{"formula": "tetragonal lanthanum aluminum germanide (LaAlGe)", "sg": "No. 109", "case": "+3.6% biaxial strain in the (001) plane", "expt.": "unstrained LaAlGe (tetragonal, ordered alpha-ThSi2 derivative, I41md): a = 4.339, c = 14.821 Å (single crystal, 300 K, powder XRD)", "xc": "DFT-PBEsol", "lattice constant a [Å]": 4.464, "c lattice constant [Å]": 14.43, "D_calc [g/cm^3]": 5.507, "average nearest-neighbor distance ⟨dNN⟩ [Å]": 2.715, "shortest Al–neighbor distance in the first coordination shell [Å]": 2.452, "longest Al–X distance (X = first-shell neighbor) [Å]": 2.514}